Calculated properties

formula & symmetry & system & method & remark & result & observed \\
\hline
BaTe & P63/mmc & substitutional N on the Te site & r²SCAN+rVV10 with HSE06 band edges & further charges may be stable & transition level above valence band (+1/-1) 1.26 eV; transition level below conduction band (+1/-1) 0.75 eV & - \\
SeBr2 & Fd-3m & - & HSE06 & - & theoretical least direct gap 1.21 eV; theoretical band gap with spin-orbit coupling 0.00 eV & - \\
KLi2LuSb2 & P-3m1 & substitutional Hf on the Lu site, 1-in-4 replacement & r²SCAN+rVV10 & - & net spin moment of the cell 0.997 μB; largest spin moment on one atom 0.474 μB & - \\
Mg2Al2Se5 & P-3m1 & substitutional Sc on the Mg site, at the defect's most favorable μ limit & r²SCAN+rVV10 with HSE06 band edges & - & formation energy with Fermi level in mid gap -0.54 eV & - \\
Ag2In2TeSe3 & C2 & In-site vacancy & r²SCAN+rVV10 with HSE06 band edges & further charges may be stable & transition level above valence band (+1/-1) 0.18 eV; transition level below conduction band (+1/-1) 0.75 eV & - \\
AlSiP3 & Pnma & substitutional As on the P site, Wyckoff position 4c at (0.11, 0.25, 0.09), growth conditions giving the defect its lowest formation energy & r²SCAN with HSE06 band edges & - & formation energy with Fermi level in mid gap 0.14 eV & - \\
Cd5BeS3Se3 & P3m1 & - & PBEsol+D3(BJ) & doubtful: it includes the strain energy of another functional's geometry & formation energy -0.53 eV per atom & - \\
SrCaPb & Pnma & - & PBEsol & - & formation energy -0.63 eV per atom & - \\
LiCeTiO4 & P4/nmm & - & r²SCAN+U & - & hole mass (in the ab plane) 2.7 m_e & - \\
Co87P13 glass & - & - & r2SCAN & a learned potential made the glass; this method failed its lab check & vibrational thermal conductivity at 300 K 0.94 W/(m K) & - \\
orthorhombic MgSiN2 & Pna21 & - & HSEsol & - & theoretical band gap 5.47 eV & band gap 5.6 eV (wurtzite-type superstructure, orthorhombic, powder, X-ray absorption and emission spectroscopy) \\
AuAl & P213 & - & EAM (force field) & - & volume 17.5 Å³ per atom & - \\
WMoO6 & Amm2 & - & HSE06 & - & theoretical least direct gap 2.81 eV; theoretical band gap with spin-orbit coupling 2.67 eV & - \\
monoclinic Pb2O3(100)/cubic ZnSe(110) heterostructure & - & - & r²SCAN+rVV10 with HSE06 band edges & - & valence offset (film less substrate) -1.29 eV; conduction offset (film less substrate) -1.64 eV & - \\
YScSeS & Pm & - & r2SCAN & - & formation energy -2.06 eV per atom & - \\
Al2CO & I-42d & (211) surface & r2SCAN & - & surface energy 2.16 J/m² & - \\
CuAu-I-type MnPt & - & dilute Se dopant & r2SCAN & it replaces Pt & heat of solution at saturation 2.45 eV; change of volume 7.5 Å³ per solute atom & - \\
α-quartz GeO2 & P3121 & vacancy of O next to interstitial H & PBE0 & - & transition level above valence band (+1/-1) 5.07 eV & - \\
Pd2CuZn & P4/mmm & - & r2SCAN & - & formation energy -0.41 eV per atom & - \\
NiRhP & P4/nmm & - & r2SCAN & - & highest mode slope 2.6 cm-1/GPa; highest mode Gruneisen parameter 1.28; least Gruneisen parameter of modes from 50 cm-1 1.28; bulk modulus 234 GPa & - \\
Al4As2O9 & Pbam & at 600 K & r2SCAN & - & cubic forces at classical thermal displacements percent of harmonic 18; four phonon percent of heat carrying phonons scattering 6; tunnelling percent of conductivity 11 & - \\
LiZn2GaS4 & I-42m & (100)-plane biaxial strain: -2.4% & HSE06 & - & theoretical smallest direct gap 3.763 eV; energy relative to the unstrained cell 6.312 meV/atom; mean in-plane stress, positive in tension -2.112 GPa & - \\
SrNdAlGeO6 & P42/m & - & r2SCAN & - & volume 10.8 Å³ per atom & - \\
AcAg(SeO3)2 & R-3 & - & r²SCAN shifted to the HSE06 gap & - & refractive index at long wavelengths 1.87; electronic permittivity 3.50; refractive index at 589 nm 1.90; birefringence at long wavelengths 0.130; birefringence at 589 nm 0.139; Abbe number 39 & - \\
ScAlCO & P63mc & - & r²SCAN shifted to the HSE06 gap & - & theoretical onset above band gap 1.30 eV; onset of direct absorption at 10 per μm 3.70 eV; direct absorption at 589 nm 0.00 per μm; efficiency of an ideal solar cell 0.5 μm thick by direct absorption 0.8 % & - \\
BaSr2RhO5 & Immm & - & HSE06 & - & sizes of the largest moments within atomic spheres (Rh) 0.51 μB; sizes of the largest moments within atomic spheres (O) 0.28 μB & - \\
CoAg6 & R-3m & - & EAM (force field) & without LO-TO splitting & highest zone-center phonon 163 cm⁻¹ & - \\
C12H12N2S2 & P-1 & - & HSE06+D3 & - & theoretical band gap 3.50 eV & - \\
MoPt6Cu & P4/mmm & - & r2SCAN & - & volume 14.8 Å³ per atom & - \\
TlMgBr3 & Pnma & - & r²SCAN+rVV10 & - & electrons per atom (filled shells, Tl 6s) 1.9; band centre from the valence band top (filled shells, Tl 6s) -3.59 eV; electrons per atom (filled shells, Tl 6p) 0.8; electrons per atom (filled shells, Br 4p) 5.6; band centre from the valence band top (filled shells, Br 4p) -2.12 eV & - \\
akimotoite (MgSiO3) & - & - & G0W0 with the Bethe-Salpeter equation (from r²SCAN) & estimated for the indirect exciton, with the direct one at 9.24 eV & theoretical optical gap by G0W0 and the Bethe-Salpeter equation 9.13 eV & MgSiO3 (enstatite, Pbca): band gap 8.8 eV (300 K, normal-incidence specular reflectance) \\
Cd3Hg2Se5 & R3m & (10-10)-plane biaxial strain: +1% & Stillinger-Weber (force field) & - & lowest optical phonon at the zone centre (negative if imaginary) 31.22 cm⁻¹ & - \\